Computed values

At the VASP (PBEsol with hybrid band edges) level, CuScO2 containing 10^20.7 Mg atoms/cm³, grown at 1100 °C, anion richness 1 (0 = anion-poor, 1 = anion-rich) and copper share 1 shows an acceptor level E_A of 0.256 eV.
According to PBEsol+DMFT at 600 K, paramagnetic, rhombohedral manganese metasilicate (R-3, rhombohedral) (double counting: following, kelvin: 600) has a paramagnetic DFT+DMFT gap of 5.6 eV, a maximum persistent local moment μ_loc (one Cartesian component, paramagnetic DMFT) of 4.8 μ_B and a max. local √⟨m_z²⟩ (DMFT) of 4.86 μ_B.
According to r²SCAN, YMn4Au3 (P4/mmm) has a maximum local moment m_max of 4.06 μ_B, a magnetic polarization J of 0.00 T, an abs(P(E_F)) of 0.0 % and an E(lowest non-FM order) − E(FM) of -322 meV per magnetic atom.
According to HSE06, orthorhombic In2SiS4 (I222, orthorhombic) has a calculated direct band gap of 2.79 eV.
According to r2SCAN+rVV10, orthorhombic ScInOCl2 (Cmcm, orthorhombic) has a calculated Kane energy at the minimum direct band gap of 2.30 eV.
In experiments on RbLaO2 (R-3m), the volume is 19.82 Å³/atom (diffraction). At the LAK level, rhombohedral RbLaO2 (R-3m, rhombohedral) shows a mean atomic volume of 20 Å³/atom.
According to r2SCAN+rVV10, NaNbSeS (P63mc) has a ρ_calc of 5.01 g/cc, an energy above the lowest-energy combination of other phases of 14 meV atom⁻¹ and a cohesive energy of 4.73 eV per atom.
At the PBEsol level, rhombohedral RhPd (R-3m, rhombohedral) shows a density of states N(E) averaged over approximately E_F ± 0.2 eV of 1.704 states/eV per atom and an average Fermi velocity of 3.347 10⁵ m/s.
At the r2SCAN+rVV10 level, rhombohedral YHBr (R-3m, rhombohedral) shows a total magnetic moment per atom of 0.0 μB/atom.
According to HSE06, Ca3Mn2N2F4 (Immm) has a total magnetic moment per atom of 0.0 μB/atom.
Experimentally, Sn (I41/amd) has a volume of 27.05 Å³/atom (diffraction). According to PBEsol, beta-tin has a mean atomic volume of 27 Å³/atom.
According to PBEsol, cubic VRuSi (F-43m, cubic) (remark: without LO-TO splitting) has a maximum zone-center phonon frequency (no LO-TO splitting) of 291 cm⁻¹.